Computed values

Crystal  Space group  System  Functional  Remark  Result  observed
CdI2-type manganese(II) iodide  -  on the r2SCAN+U+rVV10 structure  r²SCAN with its own U and V  -  spin moment of manganese 4.70 μ_B  ordered moment = 4.6 μB (CdI2 type, for Mn, helimagnetic phase)
SrZnNi(PO₄)₂  P1̄  -  r²SCAN+U  -  average on-site harmonic force constant for strontium 101 N/m; average on-site harmonic force constant for zinc 173 N/m; average on-site harmonic force constant for nickel 201 N/m; average on-site harmonic force constant for phosphorus 992 N/m; average on-site harmonic force constant for oxygen 335 N/m  -
Y₂Ni₃RhP₄  P4̄m2  -  r²SCAN  -  maximum ρλ over the transport axes 42.8 ×10⁻¹⁶ Ω m²; transport spin polarization Pt 17 %  -
Mo₃Zn₃N  Fd3̄m  -  r²SCAN  -  mass per unit volume 9.28 g/cm^3; decomposition energy (negative if stable) -26 meV per atom; cohesive energy Ec 3.95 eV/atom; electronic density of states at the Fermi level N(EF) 0.54 per eV per atom  -
SrNdCuSe₂S  Cmcm  -  r²SCAN  -  nearest-neighbour Cu–S distance 2.44 Å; nearest-neighbour Cu–Se distance 2.46 Å; nearest-neighbour Nd–S distance 2.84 Å; nearest-neighbour Sr–S distance 3.03 Å  -
Ti₂TeSe₆  C2/m  -  HSE06 with spin–orbit coupling  -  Seebeck coefficient S of the undoped material at room temperature along the principal axis of lowest conductivity 321 uV/K; Seebeck coefficient S of the undoped material at 600 K along the principal axis of lowest conductivity 164 uV/K; Seebeck coefficient S of the undoped material at 900 K along the principal axis of lowest conductivity 142 uV/K  -
Ga2Al2P3Sb  C2  -  PET-OMAD-S (machine-learned potential)  -  lowest ω_opt(Γ) (< 0 if imaginary) 88.54 1/cm  -
hexagonal lanthanum oxide  -  Zr atom occupying a La lattice site complexed with a La monovacancy  HSE06  -  binding energy (energy cost of separating the pair) for Fermi level in the middle of the gap 0.69 eV  -
Mg₃BiN  C2/m  -  r²SCAN  -  maximum ρλ over the transport axes 98.1 ×10⁻¹⁶ Ω m²  -
MgRh₂ZnGa₂  P3̄m1  -  r²SCAN  -  Rh 4d orbital occupancy per atom 8.6; DOS-weighted average of E − EF over occupied Rh 4d states -2.65 eV; Zn 3d orbital occupancy per atom 10; DOS-weighted average of E − EF over occupied Zn 3d states -7.76 eV; Ga 4s orbital occupancy per atom 1.2; DOS-weighted average of E − EF over occupied Ga 4s states -7.44 eV  -
TeS  P1  -  HSE06  -  optical permittivity ε_opt 10.3; RI 3.21; linear birefringence 0.764; sub-bandgap reflectance 0.275; electronic polarizability αe 10.3 Å³ per formula unit  -
La6ZnSe5  C2/m  -  r²SCAN+rVV10  -  lightness in the CIE L*a*b* color space 59; CIELAB red-green coordinate a* 14; CIELAB b* (+ yellow, − blue) 15; CIELAB chroma C* 21  -
Cu₂CdSiSe₂Te₂  Fmm2  -  WC  doubtful: it includes the strain energy of another functional's geometry  ΔEf -0.23 eV/atom  -
titanium monosilicide (TiSi)  Cmcm  isolated Ru solute atom  r²SCAN  it replaces Ti  solution enthalpy at the solid solubility limit 1.37 eV; solute relaxation volume -3.1 Å³ per solute atom  -
β-nickel pyrophosphate  -  neutral O monovacancy (site 1 of 3), 33-atom cell  HSE06  not the ground state  computed largest gap near EF 4.479 eV; computed energy of the lowest unoccupied state relative to the highest occupied state 4.479 eV; net spin magnetic moment per cell 12 μ_B; maximum local spin moment 1.785 μ_B  -
PdAl₂  Fm3̄m  -  optB88-vdW  -  mean density of states in a window of roughly ±0.4 eV centred on EF 0.407 states/eV per atom  -
La3Ni  Pnma  -  PET-OMat (a learned potential that was trained on PBE), at its own relaxed structure and not DFT's  -  ΔEf -0.19 eV/atom  formation enthalpy = -52.1 kJ/mol
Ca₆In₂N  Fm3̄m  -  r²SCAN  -  lightness in the CIE L*a*b* color space 74; CIELAB red-green coordinate a* 0.00; CIELAB b* (+ yellow, − blue) 7; CIELAB chroma C* 7  -
HfSn₃S₇Se  R3m  -  MACE-MPA-0 (machine-learned potential)  -  Voigt–Reuss–Hill shear modulus 22.09 GPa; Hill Young's modulus EH 55.05 GPa; elastic tensor component C11 73.34 GPa; elastic tensor component C12 22.42 GPa; elastic tensor component C13 15.65 GPa; elastic tensor component C33 71.70 GPa  -
SrGeH₆  Fm3̄m  -  SCAN  -  ΔEf 0.06 eV/atom  -
Sc4Ru5In  P4/mmm  -  r²SCAN  -  Sc 3d orbital occupancy per atom 1.8; DOS-weighted average of E − EF over occupied Sc 3d states -1.76 eV; Ru 4d orbital occupancy per atom 7.6; DOS-weighted average of E − EF over occupied Ru 4d states -1.60 eV; In 5s orbital occupancy per atom 1.0; DOS-weighted average of E − EF over occupied In 5s states -6.20 eV  -
HNiS2  Pmn21  -  BEEF-vdW  doubtful: it includes the strain energy of another functional's geometry  ΔEf -0.22 eV/atom  -
Th₃Os₄Si₄  I4̄3m  -  r²SCAN  -  total magnetic moment per atom 0.00 μB/atom  -
cesium copper tribromide (CsCuBr₃)  I4/mmm  +0.8% uniaxial strain along [001]  HSE06  -  computed Eg^dir 0.741 eV; E(ε) − E(0) 0.154 meV per atom; uniaxial stress (tension positive) 0.125 GPa  -
Bi3Al5O12  Ia-3d  Sn on Bi's site  r²SCAN, against HSE06's band edges  -  depth of the donor charge transition level from the CBM 2.01 eV; acceptor level position above Ev 2.36 eV; depth of the defect's deepest level from the nearer band edge 2.01 eV  -
Mg₂YPd₃  P4/mmm  neutral interstitial O, 24-atom cell, from the pure elements  LDA  doubtful: it includes the strain energy of another functional's geometry  formation energy -4.93 eV  -
a-O₀.₆₆₆₇Ge₀.₃₃₃₃  -  interstitial Cu, mean over sites  HSE06  this method missed its lab check; a learned potential made the glass  vertical CTL (+2 → +1) vs. VBM 2.78 eV; vertical CTL (+2 → +1) depth from the CBM 2.45 eV; vertical CTL (0 → +1) vs. VBM 1.12 eV; vertical CTL (0 → +1) depth from the CBM 4.12 eV; vertical CTL (0 → -1) vs. VBM 5.34 eV; vertical CTL (0 → -1) depth from the CBM -0.10 eV  -
SmMn₄Al₈  I4/mmm  -  r²SCAN  -  manganese electric field gradient (Vzz) -3.10 ×10²¹ V/m²; asymmetry parameter of the electric field gradient at Mn 0.54; Mn quadrupolar coupling constant CQ (absolute value) 24.7 MHz; max. NQR freq. (Mn) 7.06 MHz  -
Y3Ga5O12  Ia-3d  -  LAK  -  vL 7.21 km s⁻¹; transverse sound velocity 4.05 km s⁻¹; T_Debye 588 K  Debye temperature = 584 K (garnet, single crystal, from elastic constants, from measured elastic constants, Brillouin scattering)
YGa  Cmcm  -  PBEsol  -  V/N 23.2 Å³/atom  volume = 23.79 Å³/atom (diffraction)
CsCdInBr2Cl4  C2  on the lattice of CsZnInBr2Cl4  r²SCAN  -  static dielectric constant 6.3  -
BaAgInTe3  P21/m  -  r²SCAN+rVV10  -  B0 35 GPa  -